First-principles data

crystal, space group, case, method, result, expt.
cubic Be2RuH6, "Fm-3m, #225", -, DD-PBE0, "calculated direct gap Eg,dir 3.916 eV", -
rhombohedral Pb2Hg3S4Se, "R3m, #160", lattice parameters set to Pb2Cd3S4Se values, HSE06, "calculated direct gap Eg,dir 0.622 eV", -
SrAl2O4, P21, -1% biaxial strain in the (100) plane, PBEsol, "calculated direct gap Eg,dir 4.290 eV", unstrained SrAl2O4 (P21): optical gap = 6.5 eV (onset of fundamental absorption in VUV spectra)
theta-aluminium oxide, -, +0.8% axial strain in the [100] direction, DD-PBE0, "calculated direct gap Eg,dir 8.260 eV", unstrained Al2O3 (R-3c): band gap = 8.8 eV
hexagonal lanthanum(III) oxide, "P-3m1, #164", "biaxial ε∥ = +2.4%, (10-10) plane", LAK, "calculated direct gap Eg,dir 4.442 eV", "La2O3 (C-form, Ia-3): optical gap = 5.6 eV (film, onset of strong absorption, UV absorption edge)"
orthorhombic Sc2SSe2, "Immm, #71", "biaxial ε∥ = +1.5%, (001) plane", LDA, "calculated direct gap Eg,dir 1.025 eV", -
rhombohedral ordered Mg0.8Zn0.2S, "R3m, #160", +0.75% axial strain in the [11-20] direction, LDA, "calculated direct gap Eg,dir 2.642 eV", -
orthorhombic GaAl2B2N5, "Imm2, #44", -, TASK, "calculated direct gap Eg,dir 4.008 eV", -
tetragonal Li2RaGeSe4, "I-42m, #121", -, SOGGA, "calculated direct gap Eg,dir 1.281 eV", -
triclinic C18H10F3NO6S4, "P-1, #2", P = 2 GPa, LDA, "calculated direct gap Eg,dir 0.824 eV", -
monoclinic C2H6Hg, "P21/c, #14", P = 0.5 GPa, LDA, "calculated direct gap Eg,dir 4.120 eV", -
BePb3S4, I-42m, -, HSE06, "calculated direct gap Eg,dir 0.872 eV; hole eff. mass (directional harmonic avg.) 0.464 m_0", -
monoclinic ordered Ba2Se0.5S2.5, "Cm, #8", -, HSE06, "calculated direct gap Eg,dir 2.922 eV", -
anatase-type TaNO, -, -, HSEsol+SOC, "calculated direct gap Eg,dir 2.957 eV", "TaNO (C2/m): smallest direct gap = 2.59 eV (powder, optical)"
Li2BrI, Cm, "(010) surface, 4.3 Å film", HSE06, "calculated direct gap Eg,dir 5.838 eV", -
monoclinic Ca3WO6 (tricalcium tungstate), "P21/c, #14", P = 4.5 GPa, r2SCAN, "calculated direct gap Eg,dir 3.859 eV", -
monoclinic Mg3WO6, "P21/c, #14", "(010) facet, 10.6 Å thin film", LAK, "calculated direct gap Eg,dir 3.440 eV", -
Sr2AsBr, R-3m, -, HSE06, "calculated direct gap Eg,dir 2.089 eV; hole eff. mass (directional harmonic avg.) 0.651 m_0; arithmetic mean of the Voigt and Reuss shear moduli 17.54 GPa; Hill-averaged Young's modulus 43.73 GPa; c11 60.91 GPa; c12 17.99 GPa", -
rhombohedral CdTe (cadmium telluride), "R-3m, #166", -, HSE12s, "calculated direct gap Eg,dir 1.546 eV", "CdTe (zincblende, F-43m): band gap = 1.43 eV (298 K)"
monoclinic ordered In0.25Ga0.75Se, "P2/m, #10", -, HSE06+D3, "calculated direct gap Eg,dir 1.663 eV; hole eff. mass (directional harmonic avg.) 0.345 m_0", -
trigonal CsAg2ScP2O8, "P-3m1, #164", lattice parameters set to CsK2ScP2O8 values, HSE06, "calculated direct gap Eg,dir 3.877 eV", -
trigonal ZnAl2SnO6, "P-3m1, #164", lattice parameters set to CdAl2SnO6 values, HSE06+D3(BJ), "calculated direct gap Eg,dir 0.504 eV", -
chalcopyrite silver aluminum diselenide, -, -2% axial strain in the [100] direction, DD-RSH-CAM, "calculated direct gap Eg,dir 2.831 eV", unstrained AgAlSe2 (I-42d): band gap = 2.55 eV
ZnO (zinc(II) oxide), -, -, r²SCAN-L, "calculated direct gap Eg,dir 0.904 eV", band gap = 3.2 eV (bulk)